Simulation summary

[r2SCAN meta-GGA] La3Rh2Pd2Sn4 (space group Immm): unscreened plasma energy of the conduction electrons = 2.77 eV, minimum unscreened ħω_p over polarizations = 2.43 eV, lowest plasmon energy = 12.04 eV, solar absorptance of an opaque sample = 49 %, luminous transmittance of a 10 nm thick film = 33 %, hyperbolic window width = 0.00 eV
[HSE06 + SOC] K3YF6 (space group P21/c), electrons: Seebeck coefficient at 600 K and a carrier concentration of 1e+18 cm⁻³ = -512 uV/K, Seebeck coefficient at 600 K and a carrier concentration of 1e+19 cm⁻³ = -316 uV/K, Seebeck coefficient at 600 K and a carrier concentration of 1e+20 cm⁻³ = -138 uV/K
[r2SCAN and r2SCAN+rVV10] Sr4OBr6 (space group P63mc): ordinary index of refraction no (E ⊥ c) = 1.817, index of refraction for c-polarized light = 1.825
[r2SCANh] AlTa2O6 (space group P21/c): average volume per atom = 10.7 Å³/atom
[r2SCAN+rVV10] MgBr2 (space group P-3m1), at T = 300 K: lattice thermal conductivity along the a axis = 6.2 W/(m·K), lattice contribution to the b-axis thermal conductivity = 6.2 W/(m·K), c-axis lattice thermal conductivity = 0.97 W/(m·K)
[HSE06 hybrid DFT] MgCuTe2 (space group Amm2), cell parameters taken from MgAgTe2 (remark: doubtful: it relaxed to a cell whose proportions differ from the given one's by over 8%): density of states within about 0.2 eV of the Fermi energy = 0.348 states/eV per atom, mean Fermi velocity ⟨vF⟩ = 6.557 10⁵ m/s
[HSE06 hybrid DFT] Mg2CdZnO4 (space group I-42m): theoretical band gap = 2.99 eV
[MACE-MPA-0 (machine-learned potential)] MnCo7 (space group P-6m2): average volume per atom = 11.0 Å³/atom
[r2SCAN meta-GGA] Ta2Co3Ni2 (space group C2/m): saturation magnetic polarisation Js = 0.39 T, Fermi-level spin polarization = -33 %
[r2SCAN meta-GGA] Li8NpS6 (space group R-3): formation energy from the elements = -1.59 eV per atom
[DFT (PBEsol)] FeZn2Al4Ga2 (space group Amm2) (remark: doubtful: the cell and its end members may not have kept one structure): formation energy referenced to the P-62m phases of FeZn2Al6 and FeZn2Ga6 = -5.349 meV atom⁻¹
[r2SCAN with HSE06 band edges] defect chalcopyrite ZnGa2Se4 (space group I-4), Se on Ga's site, site 2b at 0 0 0.5 (remark: further charges may be stable): zero-phonon transition energy for hole capture by the q = -1 defect = 1.39 eV, Franck–Condon relaxation energy on hole trapping by the -1 charge state = 0.29 eV, average phonon energy for hole capture in charge state -1 = 20 meV, lower-bound Huang-Rhys factor for capture of a hole by the defect with charge -1 = 14.4, classical barrier ΔEb for non-radiative hole capture in the -1 charge state = 1.03 eV, PL peak position for radiative hole capture by the -1 charge state = 1.10 eV
[r2SCAN+rVV10] amorphous (Al2O3)0.426(SiO2)0.368(TiO2)0.162(La2O3)0.044 (remark: a learned potential made the glass; this method failed its lab check; its conductivities tend to be low): Allen–Feldman κ at 100 K = 0.466 W/(m·K), Allen–Feldman κ at 150 K = 0.701 W/(m·K), Allen–Feldman κ at 200 K = 0.877 W/(m·K), Allen–Feldman κ at 250 K = 1.01 W/(m·K), Allen–Feldman κ at 400 K = 1.22 W/(m·K), Allen–Feldman κ at 500 K = 1.30 W/(m·K)
[r2SCAN meta-GGA] BaSnF4 (space group R-3m): theoretical direct band gap with SOC = 4.24 eV
[r2SCAN+U] In2VO5 (space group Pna21): m(V) = 0.75 μB
[r2SCAN+rVV10 with HSE06 band edges] trigonal Ti6O(0001) deposited on tetragonal HfO2(001) (remark: this method failed a lab check: a barrier's change between two metals on one substrate): Schottky barrier Φn = 1.10 eV, Schottky barrier Φp = 5.21 eV
[r2SCAN+U] BaSrCu3CmO7 (space group Pmm2): electron occupation of the 5p subshell per barium atom = 5.9, barium 5p band centre (filled states only, Fermi level at zero) = -11.04 eV, electron occupation of the 3d subshell per copper atom = 9.2, copper 3d band centre (filled states only, Fermi level at zero) = -4.04 eV, number of electrons in occupied 6d states per curium atom = 1.3, occupied Cm 6d band center relative to the Fermi level = -3.86 eV
[PBEsol+DMFT at 600 K with a fixed double counting, paramagnetic] Fe2B3 (space group P21/m), double counting: fixed, bands: pbesol, kelvin: 600: gap in the paramagnetic DMFT spectral function = 0.0 eV, ratio of the DMFT effective mass to the band mass = 2.41, coefficient of the T-linear electronic heat capacity per formula unit in DMFT = 34.6 mJ/(mol K²), largest persistent on-site moment along one axis in the paramagnetic DMFT solution = 1.08 μB, maximum DMFT instantaneous local moment √⟨m_z²⟩ = 1.95 μB
[r2SCAN meta-GGA] Mn5Co (space group C2/m): modulus of rigidity (G) = 71.1 GPa, Young's modulus = 171 GPa, Poisson ratio = 0.20, crystallographic density Dx = 6.76 g cm⁻³, incompressibility K = 95.5 GPa, universal anisotropy index A^U = 1.3
[r2SCAN+rVV10] HgSn3SbP (space group P21/m): L* (CIELAB colour) = 85, color coordinate a* = -1, b* value = 0.00, colour coordinate C* (CIELAB) = 1
[r2SCAN meta-GGA] NbV4W3 (space group Pmmm): bare plasma frequency ωpl = 6.54 eV, RMS Fermi velocity = 4.74 ×10⁵ m/s, product of resistivity and mean free path = 6.12 ×10⁻¹⁶ Ω m², min. plasma freq. = 5.68 eV, largest principal value of ωp = 7.50 eV, ρ0λ along the best axis = 4.68 ×10⁻¹⁶ Ω m²
[r2SCAN meta-GGA] Ir5In2Sn5 (space group I4mm): electron occupation of the 5s subshell per tin atom = 1.4, tin 5s band centre (filled states only, Fermi level at zero) = -7.98 eV, electron occupation of the 5p subshell per tin atom = 2.5, tin 5p band centre (filled states only, Fermi level at zero) = -3.97 eV
[first-order quasi-harmonic phonons in HSE06 (with r2SCAN's k-mesh correction)] AlSb: vibrationally corrected HSE06 volume V at T = 300 K = 29.58 Å³/atom, fraction of the positive contribution to thermal expansion canceled by modes with negative Grüneisen parameters at 300 K (HSE06) = 30 %; vs lab value: volume 28.86 Å³/atom (diffraction)
[r2SCAN+rVV10] C14H10N2 (space group P21/c): electron occupation of the 2p subshell per carbon atom = 2.7, carbon 2p band centre (filled states only, valence band top at zero) = -5.29 eV, electron occupation of the 1s subshell per hydrogen atom = 0.6, hydrogen 1s band centre (filled states only, valence band top at zero) = -6.71 eV, electron occupation of the 2p subshell per nitrogen atom = 3.7, nitrogen 2p band centre (filled states only, valence band top at zero) = -6.76 eV